Computed values

compound  space group  system  method  result  experiment
orthorhombic Fr₂USe₃  Cmcm  -  r2SCAN+rVV10 shifted to the HSE06 gap  refractive index n along [100] at λ = 589 nm 2.02; RI at 589 nm (along b) 2.10; refractive index along the c axis at 589 nm 2.14  -
monoclinic Lu₇BiMo₄O₂₄  P2  temperature: 300  Boltzmann equation in the hybrid HSE06  HSE06-BTE ⟨κ_l⟩ at room temperature 1.39 W/m-K; phonon thermal conductivity κ_ph in the direction where it is lowest, from the Boltzmann equation with HSE06 at room temperature 1.21 W/m-K; max-to-min anisotropy ratio of the phonon thermal conductivity at room temperature from HSE06 BTE calculations 1.22; average phonon linewidth-to-frequency ratio at room temperature from the Boltzmann transport equation with HSE06 4.53 %; coherence fraction κ_C/κ_L at room temperature (HSE06, BTE) 45.27 %  -
MnSO4·H2O  C2/c  -  r2SCAN+U  mean atomic volume 11 A^3/atom  volume = 10.59 Å³/atom (diffraction)
monoclinic PdInGa₃  P2₁/m  -  r2SCAN meta-GGA  bare plasma frequency ω_pl 5.98 eV; root-mean-square Fermi velocity 9.52 ×10⁵ m/s; bulk resistivity × electron mean free path 13.7 ×10⁻¹⁶ Ω m²; plasma frequency along the direction where it is lowest 4.30 eV; ħω_p (max) 7.15 eV; product of resistivity and electron mean free path along the most favourable axis 9.81 ×10⁻¹⁶ Ω m²  -
cubic ordered Mg₀.₇₅Zn₀.₂₅S  P4̄3m  Mg_Zn, in the growth that favours it most  r2SCAN with HSE06 band edges  formation energy ΔE_f with the Fermi level at the center of the bandgap -0.05 eV  -
cubic Ba₄Fe₆O₁₃  I4̄3m  -  r2SCAN+U  largest site-resolved magnetic moment 3.69 Bohr magnetons; magnetic polarization J 0.00 T; energy of the lowest non-ferromagnetic order relative to the ferromagnetic state -314 meV per magnetic atom  -
monoclinic Y₂AlSiC  P2₁/m  -  r2SCAN meta-GGA  imaginary part of the dielectric constant due to interband transitions at 0.5 eV 18; imaginary part of the dielectric constant due to interband transitions at 0.75 eV 16; imaginary part of the dielectric constant due to interband transitions at 1 eV 12; imaginary part of the dielectric constant due to interband transitions at 1.25 eV 11; imaginary part of the dielectric constant due to interband transitions at 1.5 eV 13; imaginary part of the dielectric constant due to interband transitions at 2 eV 15  -
orthorhombic La₂Rh₂Al  Cmce  -  r2SCAN meta-GGA  imaginary part of the dielectric constant due to interband transitions at 0.5 eV 55; imaginary part of the dielectric constant due to interband transitions at 0.75 eV 41; imaginary part of the dielectric constant due to interband transitions at 1 eV 28; imaginary part of the dielectric constant due to interband transitions at 1.25 eV 24; imaginary part of the dielectric constant due to interband transitions at 1.5 eV 24; imaginary part of the dielectric constant due to interband transitions at 2 eV 19  -